Computed values

r2SCAN gives the 193Ir Mössbauer spectrum of Sr2IrPt3Sb4 in P-4m2 a δ(Ir) relative to metallic Ir of -0.94 mm/s. r2SCAN+rVV10 gives C8H12CaN2O8 in P21/c a pressure coefficient of the band gap dE_g/dP of -24.7 meV/GPa, a calculated volume deformation potential of the band gap a_V of 0.79 eV, a calculated slope of the minimum direct gap vs. ln(V/V_0) of -0.45 eV and a bulk modulus −V(∂P/∂V) of 31.8 GPa. r2SCAN gives ZrNbTi2N4 in Pmm2, #25 (on the lattice of ZrNbW2N4) an electron-phonon resistivity at 300 K of 66.3 μΩ-cm. r2SCAN gives YAg2ScS4 in P2/m a calculated band gap E_g of 1.76 eV. r2SCAN gives ZrRhBi in F-43m a density of 10.18 g/cm3, a mean nearest-neighbor separation of 2.774 Å, an a-axis length of 6.407 Å and a Bi-site bond length averaged over the 4 nearest neighbours of 2.774 Å. r2SCAN gives Mg2RuGa in Fm-3m, #225 a cell volume per atom of 15.7 Å³ per atom. r2SCAN gives LaPaC2 in R-3m, #166 a density of 8.93 g/cm3, an energy relative to competing phases of 76 meV atom⁻¹, a cohesive energy of the solid of 6.74 eV/atom and a density of states at the Fermi level of 0.47 per eV per atom. Experiment gives unstrained LaTaO4 (Cmc21) a volume of 13.70 Å³/atom (diffraction). HSE06 predicts that orthorhombic lanthanum orthotantalate (+3% biaxial strain in the (100) plane) has a cell volume per atom of 14.3 Å³ per atom. r2SCAN+rVV10 predicts that Fe(110) on TaN(001) (rock salt structure) has a wetting angle θ of 76.6 ° and a separation between the metal and substrate slabs of 2.11 Å. r2SCAN predicts that MgNb2Rh3Bi3 in Cc, #9 has a stiffness coefficient c44 of 50.1 GPa, a stiffness coefficient c55 of 51.2 GPa, a stiffness coefficient c66 of 52.4 GPa, a stiffness coefficient c15 of 0.3 GPa, a stiffness coefficient c25 of -0.4 GPa and a stiffness coefficient c35 of -1.1 GPa. r2SCAN predicts that TaV2W3Mo6 in Cmmm, #65 has a cell volume per atom of 15.5 Å³ per atom. PBEsol on HSE06 bands predicts that hole-type charge carriers in 3R-silver aluminium oxide (remark: The mobility isn't shown to be converged with the carriers' mesh of wavevectors; The power factor isn't converged with the carriers' mesh of wavevectors) has an effective DOS at 300 K of 68 ×10¹⁹ per cm³, a modelled thermopower at 300 K for a carrier density of 1 × 10¹⁸ cm⁻³ of 700 μV/K, a highest model-predicted power factor (PF) at 300 K of 53 μW/(cm K²), a high-frequency dielectric constant ε_∞ of 5.10, a total dielectric constant (electronic + ionic) of 9.7 and a ħω_max of 98 meV.